[r²SCAN+rVV10] P42/nmc HfO2(100) on P21/c Ba3As14(010): work of separation = 0.62 J/m², shortest distance across = 2.64 Å, interface dipole = -2.29 eV
[DFT (r2SCAN)] FeBaN2 (Cmce, No. 64): volume = 16 Å³/atom
[hybrid DFT (HSE06)] a-Y40O60, substitutional Yb impurity at the Y site (Yb(Y)), mean over sites (remark: this method missed its lab check; a learned potential made the glass; only 3 of 6 sites gave a value): vertical level above valence band (charge +1 to 0) = 2.06 eV, vertical level below conduction band (charge +1 to 0) = 3.25 eV
[r²SCAN+rVV10] P4/nmm InBi(001) on Fdd2 TiP2S6(110): shortest distance across = 3.20 Å, interface dipole = -0.96 eV
[DFT (r2SCAN)] Be2CaAs2 (P-3m1, No. 164) (remark: without LO-TO splitting): highest zone-center phonon = 476 cm-1
[r²SCAN with HSE06 band edges] TbSF (P4/nmm, No. 129), substitutional Br impurity at the S site (Br(S)) (remark: 4f levels left out): transition level above valence band (+1/0) = 2.15 eV, transition level below conduction band (+1/0) = 0.02 eV
[DFT (r2SCAN)] CoFe5Ge6 (P2/m, No. 10): bulk modulus = 123 GPa
[r²SCAN+rVV10] Bi5Sn3Tb (P2/m, No. 10), no spin: formation energy = -0.2 eV/atom
[DFT (r2SCAN)] Ca2Rh2Ga3Sn (Cm): plasma frequency = 4.66 eV, rms Fermi velocity = 5.94 ×10⁵ m/s, resistivity times mean free path = 14.0 ×10⁻¹⁶ Ω m², lowest plasma frequency = 3.40 eV, highest plasma frequency = 5.35 eV, resistivity times mean free path along best axis = 10.5 ×10⁻¹⁶ Ω m²
[hybrid DFT (HSE06)] BiO2 (C2/c), -2.4% uniaxial strain along [100] (remark: doubtful: this method may have relaxed the cell to another structure than the given one): calculated band gap = 2.6 eV [experiment: unstrained BiO2 (C2/c): band gap = 2.0 eV (powder)]
[DFT (r2SCAN)] Ga2Ca3N4 (100) surface (C2/c, No. 15), terminated by half a layer of Ca, with CaN beneath: calculated gap at face = 0.82 eV
[r²SCAN+rVV10] RuBiF7 (P1, No. 1): largest atomic moment = 1.09 μB, magnetisation = 0.00 T, lead of parallel spins over the best other order = -4 meV per magnetic atom